Calculated properties

NbMnLaSrO6 (#7) by r²SCAN+U (remark: without LO-TO splitting) → ω_max(Γ) 731 1/cm
Ti2GaN (titanium gallium nitride) (#166) by DFT-HSE06 (remark: without LO-TO splitting) → ω_max(Γ) 616 1/cm
SnSi9 (Imm2) by DFT-r2SCAN (remark: without LO-TO splitting) → ω_max(Γ) 506 1/cm
Au-Ag compound Au3Ag2 (#12), -2.4% (001) biaxial strain by SevenNet-l3i5 (machine-learned potential) (remark: without LO-TO splitting) → ω_max(Γ) 148 1/cm
Y5Si4 (P21/c) by DFT-r2SCAN (remark: without LO-TO splitting) → ω_max(Γ) 368 1/cm
BeCd3S2Te2 (R3m) by SG4 (remark: without LO-TO splitting) → ω_max(Γ) 580 1/cm
In2LiAsTe2 (#119) by PET-OMAD-S (machine-learned potential) (remark: without LO-TO splitting) → ω_max(Γ) 341 1/cm
Hg2Be2STe3 (#25) by DFT-HSE06 (remark: without LO-TO splitting) → ω_max(Γ) 495 1/cm
Cu2B2S3Se (#5), +1% (001) biaxial strain by DFT-r2SCAN (remark: without LO-TO splitting) → ω_max(Γ) 630 1/cm
Mg-Sc-Ag compound MgSc3Ag2 (#123), at the lattice parameters of MgSc3Pd2 by PET-MAD-S 1.6 (machine-learned potential) (remark: without LO-TO splitting) → ω_max(Γ) 290 1/cm
Al2In2NP3 (#38) by GFN1-xTB (tight binding) (remark: without LO-TO splitting) → ω_max(Γ) 396 1/cm
CaSn2O4 (calcium tin oxide) (#74) by DFT-r2SCAN (remark: without LO-TO splitting) → ω_max(Γ) 606 1/cm
Li-Y-Pt-Sn compound LiYPtSn (#216) by PET-OMat-S+D3(BJ) (machine-learned potential) (remark: without LO-TO splitting) → ω_max(Γ) 336 1/cm
CsMgBiBr6 (cesium magnesium bismuth bromide) (#149) by DFT-r2SCAN (remark: without LO-TO splitting) → ω_max(Γ) 235 1/cm
AgAuAl2O4 (P-6m2), +2% uniaxial strain along [0001] by DFT-r2SCAN (remark: without LO-TO splitting) → ω_max(Γ) 785 1/cm
AgZn2InTe4 (silver zinc indium telluride) (#121) by r²SCAN+rVV10 (remark: without LO-TO splitting) → ω_max(Γ) 181 1/cm
hexagonal close-packed Ru, +2% strain applied along the [1-100] axis by DFT-HSE06 (remark: without LO-TO splitting) → ω_max(Γ) 261 1/cm
Mn-Fe-Ni compound Mn4FeNi5 (#12) by MACE-MPA-0 (machine-learned potential) (remark: without LO-TO splitting) → ω_max(Γ) 253 1/cm
Ir-Ni compound Ir3Ni4 (#44) by SevenNet-0 (machine-learned potential) (remark: without LO-TO splitting) → ω_max(Γ) 241 1/cm
SnCd3SeTe3 (#160) by DFT-PBEsol (remark: without LO-TO splitting) → ω_max(Γ) 158 1/cm
CaNi4B (P6/mmm) by DFT-r2SCAN (remark: without LO-TO splitting) → ω_max(Γ) 641 1/cm
KAu2PSe4 (I222) by BEEF-vdW (remark: without LO-TO splitting) → ω_max(Γ) 394 1/cm
NdOF (#129) by MACE-MPA-0 (machine-learned potential) (remark: without LO-TO splitting) → ω_max(Γ) 506 1/cm; vs experiment: NdOF (R-3m): highest zone-centre phonon 431.6 cm⁻¹ (powder, 1.7 K, Raman)
SrSe2 (Pnma) by r²SCAN+rVV10 (remark: has imaginary modes; without LO-TO splitting) → ω_max(Γ) 205 1/cm
hexagonal Mn3Ge by DFT-r2SCAN (remark: without LO-TO splitting) → ω_max(Γ) 259 1/cm
PNO2F6 (#12), at 3 GPa by r²SCAN+D3(BJ) (remark: without LO-TO splitting) → ω_max(Γ) 2449 1/cm
Al3B2As5 (#160), -2.4% (10-10) biaxial strain by DFT-HSE06 (remark: without LO-TO splitting) → ω_max(Γ) 708 1/cm
MoHoO4F (#14) by DFT-r2SCAN (remark: without LO-TO splitting) → ω_max(Γ) 995 1/cm
Ca2In2S5 (calcium indium sulfide) (#164), +1.6% (0001) biaxial strain, out-of-plane dimension fixed by vdW-DF2 (remark: without LO-TO splitting) → ω_max(Γ) 358 1/cm
ZrSi2CGe2 (#44), -3% (100) biaxial strain by PET-OMat-S (machine-learned potential) (remark: without LO-TO splitting) → ω_max(Γ) 674 1/cm
SrSiAs2O8 (C2/m) by DFT-PBEsol (remark: without LO-TO splitting) → ω_max(Γ) 931 1/cm
Ti3O5 (titanium oxide) (#13) by r²SCAN+U (remark: without LO-TO splitting) → ω_max(Γ) 792 1/cm